DFT results

When Ba<sub>2</sub>Mg<sub>2</sub>Ga in C2/c, monoclinic is calculated with DFT (r2SCAN), the stiffness coefficient c<sub>46</sub> is -0.4 GPa.
Measurements on NaBrO3 (P213) find a = 6.711 Å (gamma-irradiated to 19.94 Mrad, X-ray symmetric focusing camera). When sodium bromate in P2<sub>1</sub>3, cubic is calculated with HSE06+D3, the a is 6.617 Å.
We ran r²SCAN+rVV10 on UOBr2 in Cm and found that its a-axis hole effective mass is 3.9 m_0 and its b-axis hole effective mass is 10 m_0.
In the lab, unstrained RuSi (P213) shows a band gap of 0.31 eV (activated resistivity). We ran N12-SX on FeSi-type ruthenium monosilicide in P2<sub>1</sub>3, cubic (ε_[110] = +0.8%, uniaxial) and found that its calculated smallest direct gap is 0.928 eV.
We ran DFT (r2SCAN) on antiperovskite MgCo3C in Pm-3m and found that its theoretical density is 6.62 g/cm^3, its E<sub>coh</sub> per atom is 4.63 eV per atom and its electronic density of states at the Fermi level N(E<sub>F</sub>) is 0.38 per eV per atom.
We ran DFT (r2SCAN) on La2Pt2Ge in Immm and found that its average interband dielectric loss factor ε″ over the 800–2500 nm band is 30.
We ran r²SCAN with HSE06 band edges on a native Bi interstitial in mullite-type Bi<sub>2</sub>Al<sub>4</sub>O<sub>9</sub> (remark: further charges may be stable) and found that its full width at half maximum of the emission band at room temperature for hole capture at charge +2 is 0.52 eV.
We ran r²SCAN+rVV10 on In<sub>4</sub>(P<sub>2</sub>S<sub>6</sub>)<sub>3</sub> in P2<sub>1</sub>/c, monoclinic and found that its r2SCAN BTE mean free path Λ<sub>50</sub> at 50% thermal conductivity accumulation at room temperature is 57.6 nm, its isotope-pure κ<sub>ph</sub> at room temperature, averaged over directions (BTE, r2SCAN) is 2.07 W/mK and its proportion of heat-carrying phonon scattering due to four-phonon interactions in an r2SCAN BTE calculation at room temperature is 7.4 %.
We ran DFT (r2SCAN) on Ti<sub>2</sub>V<sub>2</sub>C<sub>3</sub> in C2/m, monoclinic and found that its interband ε<sub>2</sub> at 3 eV is 14 and its interband ε<sub>2</sub> at 5 eV is 11.
We ran hybrid DFT (HSE06) on a randomly substituted solid solution of Ti<sub>0.9</sub>Zr<sub>0.1</sub>S<sub>3</sub> in P2<sub>1</sub>/m, monoclinic and found that its calculated band gap including spin-orbit coupling is 1.17 eV, its calculated minimum direct band gap is 1.19 eV and its calculated band-gap bowing is 0.13 eV.
We ran evGW0@PBEsol on rhombohedral double perovskite Ba<sub>2</sub>BiTaO<sub>6</sub> (at a pressure of 4 GPa) and found that its photon energy at which the absorption coefficient reaches 10 μm⁻¹ is 4.226 eV, its reflectance R at λ = 589 nm is 14.80 %, its real part of the complex refractive index at 589 nm is 2.250, its absorption index k at 589 nm is 0.000, its real part of the complex refractive index at 193 nm is 2.786 and its absorption index k at 193 nm is 1.251.
When Sn<sub>5</sub>GeSe<sub>6</sub> in C2/m, monoclinic is calculated with hybrid DFT (HSE06), the calculated E<sub>gap</sub> is 0.0 eV.
When SrMg<sub>14</sub>FeO<sub>16</sub> in Pmmm, orthorhombic (at T = 300 K) is calculated with r²SCAN+U, the κ<sub>L</sub>,a is 2.6 W/mK, the b-axis lattice thermal conductivity is 3.7 W/mK and the κ<sub>L</sub> along c is 2.4 W/mK.
When MnFe<sub>4</sub> in I4/m, tetragonal is calculated with DFT (r2SCAN), the unscreened free-carrier plasma energy ħω_p is 5.74 eV, the minimum unscreened plasma energy over polarizations is 5.49 eV, the lowest plasmon energy ħω_pl is 7.05 eV, the quasi-static Q<sub>LSPR</sub> (−ε<sub>1</sub>/ε<sub>2</sub>) at 633 nm is 0.06, the total solar absorptance of an opaque surface is 40 % and the T<sub>vis</sub> of a 10 nm film is 28 %.
We ran DFT (r2SCAN) on the 151Eu Mössbauer spectrum of EuMn<sub>4</sub>Al<sub>8</sub> in I4/mmm, tetragonal and found that its Eu IS vs. EuF<sub>3</sub> is -5.6 mm/s, its Eu quadrupole coupling constant is 8.12 mm/s, its Eu-site V<sub>zz</sub> is 6.46 ×10²¹ V/m² and its europium electric field gradient (EFG) asymmetry parameter is 0.00.
We ran r²SCAN, harmonic on Ni<sub>3</sub>Ge<sub>2</sub> in Pnma, orthorhombic and found that its square root of the one-axis MSD of germanium atoms at 298 K calculated with the r²SCAN functional is 0.08 Å.